First-principles data

## rhombohedral K₂LiSbBr₆ (space group R3̄, no. 148)
r²SCAN+rVV10 results
density of states effective mass for electrons: 2.6 mₑ
Nc at 300 K: 1.1e+20 per cm³
energy offset of the second conduction band from the first: 0.18 eV
mh: 2.0 mₑ
density-of-states mass md* for holes: 5.2 mₑ
300 K effective density of valence-band states NV: 3e+20 per cm³

## In3Al2F9 (space group R-3c)
DFT-r2SCAN results
formation energy: -2.92 eV per atom

## orthorhombic Ti₃NiPt₂ (space group Cmmm, no. 65)
DFT-r2SCAN results
K0: 194 GPa

## orthorhombic Na₂HoMoO₄(PO₄) (space group Ibca, no. 73)
DFT-r2SCAN results
electric field gradient Vzz at Na: -1.58 ×10²¹ V/m²
EFG asymmetry (Na): 0.49
absolute value of eQV_zz/h at the sodium nucleus: 3.98 MHz
highest pure quadrupole resonance frequency of sodium: 2.07 MHz
electric field gradient Vzz at Mo: -4.73 ×10²¹ V/m²
EFG asymmetry (Mo): 0.75

## orthorhombic Ba₂Au₄Sn₃Sb (space group C222, no. 21), Cs(Ba) defect, 1 in 6
DFT-r2SCAN results
N(E) within ~0.4 eV of EF: 0.449 states/eV per atom

## Ni4PdPt3 (space group P4mm)
DFT-r2SCAN results
DOS at EF with SOC: 0.94 per eV per atom

## amorphous Si₀.₁₁Te₀.₈₉
r²SCAN+rVV10 results
remark: a learned potential made the glass; its conductivities tend to be high
k_min(300 K) in the Cahill-Pohl model: 0.22 W m-1 K-1
high-temperature limit of the Cahill-Pohl minimum thermal conductivity: 0.23 W m-1 K-1
P-wave velocity VP: 2.14 km s⁻¹
transverse acoustic velocity: 1.15 km s⁻¹

## cubic Si (space group Fd3̄m, no. 227), diffusion of interstitial Zn, diamond-cubic, 2+ charge state
DFT-r2SCAN results
ΔEm for 3D migration: 0.36 eV

## monoclinic Fr₆ICl₅ (space group C2/m, no. 12)
r²SCAN+rVV10 results
calculated smallest valence-to-conduction band separation at the same k-point: 4.22 eV
bandgap calculated with spin–orbit coupling (SOC): 3.99 eV
calculated direct gap Eg,dir with spin-orbit coupling included: 4.00 eV

## orthorhombic Li₃Ti₂O₅ (space group Immm, no. 71)
r²SCAN+U results
formation energy: -2.84 eV per atom

## orthorhombic Ca₂Al₃Si₄ (space group Cmc2₁, no. 36)
DFT-r2SCAN results
abs. cross section per particle volume (small sphere in water, 400–700 nm): 10 μm²/μm³
abs. cross section per particle volume (small sphere in water, 700–1350 nm): 3.6 μm²/μm³

## CsCu2PuCl8 (space group P-3m1)
r²SCAN+rVV10 results
dNN(Cu–Cl): 2.14 Å
dNN(Pu–Cl): 2.60 Å
dNN(Cs–Cl): 3.55 Å

## cubic ordered In₀.₂₅Al₀.₇₅Sb (space group P4̄3m, no. 215)
r²SCAN+SOC results
remark: The undoped crystal's own electrons and holes change the coefficient by 10 μV/K or more up to 10¹⁸ per cm³ at 900 K, and the second set's often at heavier doping and lower temperature too. Those values hang on the gap, and on giving electrons and holes the same relaxation time. r2SCAN usually makes a gap too narrow. HSE06 gives these bands a gap of 1.27 eV
carrier concentration n = p in the undoped material at 600 K: 1.6e+15 per cm³
carrier concentration n = p in the undoped material at 900 K: 9.2e+16 per cm³

## tetragonal Sc₄Co (space group I4/m, no. 87)
DFT-PBEsol results
volume: 20.0 Å3/atom

## hexagonal Ti₅Ga₄ (space group P6₃/mcm, no. 193)
DFT-PBEsol results
volume: 15.5 Å3/atom
observed: volume 16.21 Å³/atom (diffraction)

## rhombohedral Cs₂KAu₃As₂ (space group R3̄m, no. 166)
r²SCAN+rVV10 results
mean Bader effective charge QB of Cs: 0.72 e
mean Bader effective charge QB of K: 0.84 e
mean Bader effective charge QB of Au: -0.41 e
mean Bader effective charge QB of As: -0.52 e

## orthorhombic TiP₂S₆ (space group Fdd2, no. 43)
DFT-HSE06 results
calculated VBM–CBM gap: 2.33 eV

## mozartite CaMnSiO₄(OH)
r²SCAN+U results
elastic stiffness constant C11: 208 GPa
elastic stiffness constant C12: 46.2 GPa
elastic stiffness constant C13: 84.1 GPa
elastic stiffness constant C22: 178 GPa
elastic stiffness constant C23: 89.2 GPa
elastic stiffness constant C33: 226 GPa

## tetragonal BaYCu₂O₅ (space group P4/mmm, no. 123)
DFT-r2SCAN results
elastic stiffness constant C11: 279 GPa
elastic stiffness constant C12: 175 GPa
elastic stiffness constant C13: 63.3 GPa
elastic stiffness constant C33: 214 GPa
elastic stiffness constant C44: 53.1 GPa
elastic stiffness constant C66: 129 GPa

## VTaMoIr (space group F-43m)
DFT-r2SCAN results
volume: 15.1 Å3/atom

## orthorhombic CaYCuTeSe₂ (space group Cmcm, no. 63)
r²SCAN+rVV10 results
remark: elastically unstable
elastic stiffness constant C44: -1.5 GPa
elastic stiffness constant C55: 27.7 GPa
elastic stiffness constant C66: 28.0 GPa

## trigonal CoPdAg₂In (space group P3m1, no. 156)
PBEsol+SOC results
N(E) within ~0.2 eV of EF: 1.025 states/eV per atom
largest local spin magnetic moment μ_spin: 1.846 μ_B
magnitude of the largest atomic orbital magnetic moment: 0.172 μ_B

## triclinic C₁₆H₂₀N₂O₈ (space group P1̄, no. 2)
r²SCAN+rVV10 results
density of states effective mass for electrons: 5.1 mₑ
Nc at 300 K: 2.9e+20 per cm³
energy offset of the second conduction band from the first: 1.02 eV
mh: 4.1 mₑ
density-of-states mass md* for holes: 11 mₑ
300 K effective density of valence-band states NV: 9.2e+20 per cm³

## monoclinic ordered GdI₀.₅Cl₂.₅ (space group Pm, no. 6)
r²SCAN+rVV10 results
300 K effective density of valence-band states NV: 1.9e+20 per cm³
energy separation to the next valence band of the same spin: 0.10 eV
energy separation between the spin-up and spin-down valence-band maxima: 0.02 eV

## Hg2CdTe2Se (space group Cmc21), holes
HSE06+SOC results
Seebeck coefficient S at T = 300 K and doping concentration 1e+18 cm⁻³: 413 μV K⁻¹
Seebeck coefficient S at T = 300 K and doping concentration 1e+19 cm⁻³: 238 μV K⁻¹
Seebeck coefficient S at T = 300 K and doping concentration 1e+20 cm⁻³: 109 μV K⁻¹
Seebeck coefficient S at T = 300 K and doping concentration 1e+21 cm⁻³: 28 μV K⁻¹

## Rb3As2Br9 (space group P-3m1)
r²SCAN+rVV10 results
shear modulus G: 10 GPa
modulus of elasticity: 25 GPa

## orthorhombic VSe₂ (space group Fmm2, no. 42)
r²SCAN+rVV10 results
remark: elastically unstable
elastic stiffness constant C11: 142 GPa
elastic stiffness constant C12: 14.3 GPa
elastic stiffness constant C13: 46.6 GPa
elastic stiffness constant C22: 39.4 GPa
elastic stiffness constant C23: 6.4 GPa
elastic stiffness constant C33: 142 GPa

## monoclinic GaSnF₅ (space group C2/c, no. 15), conduction-band electrons
r²SCAN+SOC results
Seebeck coefficient S at T = 900 K and doping concentration 1e+18 cm⁻³: -704 μV K⁻¹
Seebeck coefficient S at T = 900 K and doping concentration 1e+19 cm⁻³: -506 μV K⁻¹
Seebeck coefficient S at T = 900 K and doping concentration 1e+20 cm⁻³: -312 μV K⁻¹
Seebeck coefficient S at T = 900 K and doping concentration 1e+21 cm⁻³: -146 μV K⁻¹

## BaSnS3 (space group Pnma), at 300 K
r²SCAN+rVV10 results
frequency at which the normalised accumulated lattice thermal conductivity reaches 50%: 42 cm-1
frequency at which the normalised accumulated lattice thermal conductivity reaches 90%: 102 cm-1

## rhombohedral Na₂BaCaBr₆ (space group R3, no. 146)
r²SCAN+rVV10 results
mh* (ab plane): 11 mₑ
hole effective mass along [001]: 3.2 mₑ

## tetragonal BaGe₂As₂ (space group P4₂mc, no. 105)
r²SCAN+SOC results
r2SCAN band gap with spin-orbit coupling: 0.42 eV

## trigonal RbAg₃Te₂ (space group P3̄m1, no. 164), +1.6% biaxial strain in the (0001) plane
DFT-PBEsol results
lowest zone-centre optic mode frequency (negative when imaginary): 41.95 cm-1
average ε∞: 6.009
long-wavelength refractive index n∞ averaged over polarisation directions: 2.451
birefringence (ne − no): -0.164